Calculated properties

compound  space group  method  isochoric heat capacity (50 K) [J/(mol K)]  isochoric heat capacity (100 K) [J/(mol K)]  isochoric heat capacity (200 K) [J/(mol K)]  isochoric heat capacity (298 K) [J/(mol K)]  isochoric heat capacity (600 K) [J/(mol K)]  isochoric heat capacity (1000 K) [J/(mol K)]  observed
Pd21Ge8  I41/a, tetragonal  r²SCAN  267  516  658  693  716  719  -
Li2TaNbO6  R3, rhombohedral  r²SCAN  19  67  147  188  230  242  -
LaAs2P3  P21/m  r²SCAN  41.4  81.0  120.0  134.4  145.2  148.2  -
B2 TiRu  -  r²SCAN  5.8  23.8  40.4  45.2  48.6  49.4  -
Ba2YNbO6  I4/m  r²SCAN  52  112  178  208  237  245  Ba2YNbO6 (Fm-3m): heat capacity 204.9 J/(mol K) (polycrystal, 300 K, DSC against a sapphire reference)
AgHg2AlTe4  I-42m, tetragonal  r2SCAN+rVV10  106.4  156.0  184.8  192.0  197.6  199.2  -
ScMnSi  P-62m  r²SCAN  9.9  35.1  59.7  67.2  72.9  74.1  -
CaMgVO4F  C2/c, monoclinic  r²SCAN  20.8  62.4  120.8  149.6  182.4  192.8  -
La2CuRhO6  R-3, rhombohedral  r²SCAN  42  100  173  207  237  245  -
SrIn2S4  Cccm, orthorhombic  r2SCAN+rVV10  53.9  103.6  147.0  161.0  170.8  173.6  -
BiAlRhO6  P-31c, trigonal  r²SCAN  19.8  57.6  126.0  166.5  207.0  217.8  -
Nd2O2(O2)  C2/m  r²SCAN  19.8  54.6  100.8  121.8  141.0  146.4  -
TaMoN  P4/nmm  r²SCAN  9.9  29.4  50.7  60.9  70.8  73.2  -
NaBS2O8  P2/c, monoclinic  r²SCAN  35  77  136  178  247  277  -
GaVO4  C2/m, monoclinic  r²SCAN  12.0  41.4  85.2  108.6  135.6  144.0  -
BaZn2(AsO4)2  R-3, rhombohedral  r²SCAN  52  120  203  247  298  313  -